| Crystal | Space group | System | Method | Remark | Result | measured |
|---|---|---|---|---|---|---|
| orthorhombic ZrRh | Cmcm | - | r2SCAN | - | elastic constant (C11) 231 GPa; elastic constant (C12) 122 GPa; elastic constant (C13) 160 GPa; elastic constant (C22) 238 GPa; elastic constant (C23) 149 GPa; elastic constant (C33) 233 GPa | - |
| tetragonal Sr<sub>2</sub>FeO<sub>2</sub>Cl<sub>2</sub> | I4/mmm | - | PBEsol | - | density of states within about 0.2 eV of the Fermi level 0.255 states/eV per atom; spin polarisation near the Fermi level -68.41 %; shear modulus (Hill average) 36.49 GPa; Young's modulus (Hill average) 92.10 GPa; elastic constant C11 147.8 GPa; elastic constant C12 75.88 GPa | - |
| Na2PdAuIn4 | Amm2 | - | r2SCAN | - | volume 22.6 Å³/atom | - |
| monoclinic K<sub>2</sub>Mn<sub>3</sub>Cl<sub>8</sub> | C2/m | for T = 300 K | r²SCAN+U+rVV10 | - | lattice thermal conductivity within one 100 nm grain (a) 0.89 W/(m K); lattice thermal conductivity within one 100 nm grain (b) 1.0 W/(m K); lattice thermal conductivity within one 100 nm grain (c) 1.2 W/(m K) | - |
| huangite (CaAl<sub>6</sub>(SO<sub>4</sub>)<sub>4</sub>(OH)<sub>12</sub>) | - | - | r²SCAN+rVV10 | - | hole mass (in the ab plane) 3.7 m_e; hole mass (along c) 39 m_e | - |
| monoclinic Pb<sub>3</sub>GeO<sub>5</sub> | P2<sub>1</sub> | - | r²SCAN shifted to the HSE06 gap | - | onset of direct absorption at 1 per μm 3.56 eV; calculated onset above band gap 0.26 eV; onset of direct absorption at 10 per μm 4.01 eV; direct absorption at 589 nm 0.00 per μm; efficiency of an ideal solar cell 0.5 μm thick by direct absorption 1.0 % | - |
| Na2GdCl5 | Pnma | - | r2SCAN | - | mean on site force constant (Na) 16 N/m; mean on site force constant (Gd) 156 N/m; mean on site force constant (Cl) 59 N/m | - |
| vertical W<sub>0.5</sub>Mo<sub>0.5</sub>Te<sub>2</sub>/PtTeS heterostructure of monolayers | - | - | r²SCAN+rVV10 with HSE06 band edges | unreliable, as it has next to no gap | electron barrier from the lower sheet into the upper 1.115 eV | - |
| Y2WC2 | P42/mnm | - | r2SCAN | - | colour CIELAB (L*) 71; colour CIELAB (a*) 5; colour CIELAB (b*) 6; colour CIELAB (C*) 8 | - |
| tetragonal AlMoO(PO<sub>4</sub>)<sub>2</sub> | P4/ncc | - | r²SCAN+U | - | field gradient Vzz (Al) -0.045 ×10²¹ V/m²; field gradient's asymmetry (Al) 0.00; quadrupole coupling size (Al) 0.161 MHz; highest NQR line (Al) 0.048 MHz; field gradient Vzz (Mo) 21.7 ×10²¹ V/m²; field gradient's asymmetry (Mo) 0.00 | - |
| RbY2CuS4 | Cmcm | - | r²SCAN with spin–orbit coupling | The undoped crystal's own electrons and holes change the coefficient by 10 μV/K or more up to 10¹⁸ per cm³ at 900 K, and the second set's often at heavier doping and lower temperature too. Those values hang on the gap, and on giving electrons and holes the same relaxation time. r2SCAN usually makes a gap too narrow | undoped carriers of each sign (600 K) 9.8e+14 per cm³; undoped carriers of each sign (900 K) 1.1e+17 per cm³ | - |
| trigonal Al<sub>4</sub>N<sub>3</sub>P | P3m1 | - | OFR2 | - | density of states within about 0.2 eV of the Fermi level 0.046 states/eV per atom | - |
| tetragonal NaLa<sub>4</sub>Se<sub>5</sub> | I4/m | - | r²SCAN+rVV10 | - | field gradient Vzz (Na) -0.13 ×10²¹ V/m²; field gradient's asymmetry (Na) 0.00; quadrupole coupling size (Na) 0.338 MHz; highest NQR line (Na) 0.169 MHz; field gradient Vzz (La) -0.32 ×10²¹ V/m²; field gradient's asymmetry (La) 0.88 | - |
| Ti2TaMo2 | R-3m | (11-20) surface | r2SCAN | - | surface energy 2.46 J/m2 | - |
| monoclinic Na<sub>2</sub>Cu<sub>4</sub>S<sub>3</sub> | C2/m | - | r2SCAN | - | bulk over shear modulus 2.42; longitudinal sound speed 4.40 km/s; transverse sound speed 2.27 km/s; mean sound speed 2.54 km/s; Debye temperature 298 K; minimum lattice thermal conductivity 0.77 W/(m K) | - |
| melt-quenched amorphous Si<sub>0.65</sub>Al<sub>0.18</sub>B<sub>0.17</sub>O<sub>0.5</sub>N<sub>0.88</sub> | - | - | r2SCAN | a learned potential made the glass | static dielectric constant 7.366 | - |
| orthorhombic Tl<sub>3</sub>Se<sub>2</sub>S | Immm | - | r²SCAN+rVV10 | - | reflectance (450 nm) 54 %; reflectance (550 nm) 51 %; reflectance (633 nm) 43 %; reflectance (650 nm) 40 % | - |
| InTe-II | - | - | HSEsol | - | formation energy -0.35 eV/atom | InTe (I4/mcm): formation enthalpy = -71.2 kJ/mol (298.15 K, direct synthesis in a calorimetric bomb) |
| triclinic CrNbO<sub>5</sub> | P1 | - | r²SCAN+U+rVV10 | - | density 4.41 g/cm³; energy above competing phases 74 meV/atom | - |
| monoclinic Na<sub>2</sub>Sc<sub>2</sub>NpSe<sub>6</sub> | C2/m | - | r²SCAN+rVV10 | - | electron effective mass 3.70 m_e | - |
| monoclinic ZnHgAs<sub>2</sub>P<sub>2</sub> | C2 | C2 site ordering, fraction of unlike pairs = 83% | r2SCAN | doubtful: it includes the strain energy of another functional's geometry | energy relative to the C2 order with 67% unlike pairs 21.18 meV/atom | - |
| orthorhombic SiGe | I2<sub>1</sub>2<sub>1</sub>2<sub>1</sub> | - | evGW@r²SCAN | - | calculated smallest direct gap 1.050 eV | - |
| monoclinic K<sub>3</sub>RhF<sub>6</sub> | C2/m | - | r2SCAN | - | electrons per atom (filled shells, K 3p) 6.0; band centre from the valence band top (filled shells, K 3p) -12.30 eV; electrons per atom (filled shells, Rh 4d) 7.1; band centre from the valence band top (filled shells, Rh 4d) -1.76 eV; electrons per atom (filled shells, F 2p) 5.7; band centre from the valence band top (filled shells, F 2p) -4.01 eV | - |
| tetragonal BaCa<sub>2</sub>YPd | P4/mmm | - | r2SCAN | - | interband ε2 (3 eV) 3.9; interband ε2 (5 eV) 3.2 | - |